DFT results

We ran revTPSS on A15 trichromium silicide ((001) plane strained biaxially by -1.2%) and found that its average volume per atom is 10.9 Å3/atom. In the lab, unstrained Cr3Si (Pm-3n) shows a volume of 11.81 Å³/atom (diffraction).
When RuIrSe4 (Pnma, no. 62) is calculated with r²SCAN+rVV10, the average volume per atom is 18.9 Å3/atom.